Calculated properties

* rock-salt PbTe in No. 225, +2.4% uniaxial strain parallel to [111]: DFT (PBEsol) wavenumber of the lowest-lying optical phonon at the Brillouin zone centre (negative if imaginary) 31.73 cm⁻¹
* Mn2HfSe6 in C2/m: r2SCAN+rVV10 density of states effective mass of holes 0.59 m_e, hole effective density of states (Nv) at 300 K 1.1e+19 cm⁻³, spacing between the uppermost valence band and the next one of like spin 0.06 eV
* Ti5Re4Al in No. 83: r2SCAN meta-GGA B_0 205 GPa
* ordered CaTa0.75Nb0.25N2 in No. 166: anisotropic Eliashberg theory in PBEsol superconducting transition temperature from anisotropic Eliashberg theory 12.2 K
* AlTa4Te8 in F-43m: r2SCAN+rVV10 fractional change in magnetic moment per fractional change in volume 5.60, bulk modulus 69.0 GPa
* SnH2F4 in No. 9: r2SCAN+rVV10 conduction-band mass along the layers 1.6 m_e, electron density-of-states effective mass 3.4 m_e, 300 K effective density of conduction-band states N_C 1.6e+20 cm⁻³, energy separation to the next conduction band 0.08 eV, effective mass (holes) 3.9 m_e, effective mass of holes within the layers 3.3 m_e
* Nb5Ni in No. 65: MACE-MPA-0 (machine-learned potential) volume 17.0 Å³ per atom [experiment: Nb5Ni (Fd-3m): volume = 16.44 Å³/atom (diffraction)]
* Tl2MgTe2 in No. 72: r2SCAN+rVV10 electric field gradient (EFG) V_zz at thallium nuclei 8.25 ×10²¹ V/m², η of the EFG at Tl 0.41, electric field gradient (EFG) V_zz at magnesium nuclei -0.27 ×10²¹ V/m², η of the EFG at Mg 0.84, Mg quadrupolar coupling constant C_Q (absolute value) 1.30 MHz, highest NQR transition frequency for Mg 0.354 MHz
* ZnTe, substitutional C impurity at the Te site, optimal growth conditions for forming the defect: r2SCAN+rVV10 with HSE06 band edges (remark: further charges may be stable) E_f(q = -1, E_F = E_VBM) 4.80 eV, E_f(q = -2, E_F = E_VBM) 5.20 eV
* V3Ni6Ga in P21/m: r2SCAN meta-GGA n(Ga 4p) per atom summed over filled states 2.6, band center ε_4p − E_F of occupied Ga states -4.41 eV
* a-B0.9Be0.1O1.45 gate dielectric on GaN: r2SCAN meta-GGA (remark: a learned potential made the glass) volumetric mass density of the gate dielectric 1.626 g cm⁻³, high-frequency dielectric constant of the insulator 2.007
* LuTaRu4Sn2 in R-3m: r2SCAN meta-GGA B_0 209 GPa
* ScHfP in P4/nmm: r2SCAN meta-GGA volume 18.7 Å³ per atom
* Fd-3m ZnGa2O4(100) on I-42d CdSnAs2(100): r2SCAN+rVV10 with HSE06 band edges valence band offset E_v(ZnGa2O4) − E_v(CdSnAs2) -2.98 eV, conduction band offset E_c(ZnGa2O4) − E_c(CdSnAs2) 1.25 eV
* C19H11BrN2O3 in No. 2: r2SCAN+rVV10 shifted to the HSE06 gap energy at which direct absorption first reaches 1 per micrometre 3.08 eV, computed blueshift of the absorption onset from the bandgap 0.02 eV, energy at which direct absorption first reaches 10 per micrometre 3.84 eV, optical absorption coefficient for vertical transitions at a wavelength of 589 nm 0.00 per μm, limiting efficiency of a 0.5-micrometre-thick solar cell based on the direct absorption spectrum 2.3 %
* LaIrAl2 in No. 166: r2SCAN meta-GGA formation energy from the elements -0.79 eV per atom
* BaNi2V2O8 in No. 148, (01-12) surface, outermost layer O, subsurface Ni, from the bulk band edges: r2SCAN+U surface ionization potential 6.85 eV
* Ca2CuO3 in No. 71: HSE06+D3 (remark: in its own antiferromagnetic order) magnetic moment 0.00 μ_B/atom
* Gd3InO6 in R-3: HSE06 hybrid DFT computed minimum direct band gap 5.20 eV
* VCoRh2 in P4/mmm: r2SCAN meta-GGA volumetric mass density 10.1 g cm⁻³
* Pd3Au2Ga in Cmmm: r2SCAN meta-GGA electric field gradient (EFG) V_zz at gallium nuclei -2.15 ×10²¹ V/m², η of the EFG at Ga 0.39, Ga quadrupolar coupling constant C_Q (absolute value) 8.90 MHz, highest NQR transition frequency for Ga 4.56 MHz
* Ni6PtGa in No. 187: r2SCAN meta-GGA distance between nearest nickel atoms 2.48 Å, distance between the nearest nickel and gallium atoms 2.53 Å, distance between the nearest nickel and platinum atoms 2.53 Å
* KYGe2O6 in C2/c: HSE06 hybrid DFT computed bandgap 5.49 eV
* CaWO4 in No. 13, under biaxial strain of +0.8% in the (100) plane: HSE06+BSE electron–hole binding energy of the lowest direct excitonic state 1.365 eV, energy of the first bright exciton 4.250 eV, n at 589 nm including e–h interaction 2.116 [experiment: unstrained CaWO4 (scheelite, I41/a): refractive index = 1.92 (at 589 nm, mean index)]
* FeRu in No. 187: r2SCAN meta-GGA volume 12.9 Å³ per atom
* Fm-3m Ag(100) on P42/m PdS(001): r2SCAN+rVV10 shortest nearest-neighbor distance across the interface 2.52 Å, interface dipole barrier -0.99 eV
* C14H18Br4GeN2 in No. 64: r2SCAN+rVV10 E_hull 136 meV per atom, atomization energy per atom 4.52 eV per atom, volumetric mass density 2.33 g cm⁻³
* Y5NiSe4 in I4/m: r2SCAN meta-GGA computed bandgap 0.00 eV
* MnZrO4 in P2/c: r2SCAN+U E_hull 44 meV per atom, volumetric mass density 5.64 g cm⁻³
* MoIr3 in P63/mmc, +3% uniaxial strain along [1-100], other dimensions held: r2SCAN meta-GGA DOS within ~0.2 eV of E_F 0.616 states/eV per atom, strain energy E_s 23.54 meV per atom, uniaxial stress (tension positive) 16.97 GPa
* hexagonal TaB2 (10-11)/rock-salt NiO (100): r2SCAN+rVV10 (remark: this method failed a lab check: work of separation) work of separation per unit area 1.74 J m⁻²
* Ti3VIn2 in No. 164: r2SCAN meta-GGA R(450 nm) 52 %, R(550 nm) 52 %, R(633 nm) 51 %, R(650 nm) 50 %